## orthorhombic CaFeIn4 in Pmma
r2SCAN meta-GGA results
cell volume per atom: 23.2 Å3/atom

## tetragonal Ba2MgSn7 in P-4m2
r2SCAN meta-GGA results
cell volume per atom: 32.7 Å3/atom

## tetragonal KBa4Sb3O in I4/mcm
r²SCAN+rVV10 results
cell volume per atom: 35.9 Å3/atom

## triclinic Re4O9Cl8 in P-1
r²SCAN+rVV10 results
cell volume per atom: 20.6 Å3/atom
measured: volume = 21.64 Å³/atom (diffraction)

## cubic Ti6RhGa in F4132
r2SCAN meta-GGA results
cell volume per atom: 15.9 Å3/atom

## Y6SnGeC2 in Fm-3m
optB88-vdW results
cell volume per atom: 22.9 Å3/atom

## CsBiS2 in R3m
r2SCAN meta-GGA results
cell volume per atom: 30.8 Å3/atom

## monoclinic BiTi2O6 in C2/c
r²SCAN+rVV10 results
cell volume per atom: 11.7 Å3/atom

## rhombohedral CaY3O2N2 in R-3m
r2SCAN meta-GGA results
cell volume per atom: 14.2 Å3/atom

## triclinic C4Br4S3 in P-1, +1.5% biaxial strain in the (010) plane
rVV10 results
cell volume per atom: 22.7 Å3/atom

## monoclinic K2CrP2S7 in C2/m
r²SCAN+rVV10 results
cell volume per atom: 24.2 Å3/atom

## Ti10SiGe in C2/m
r2SCAN meta-GGA results
cell volume per atom: 16.3 Å3/atom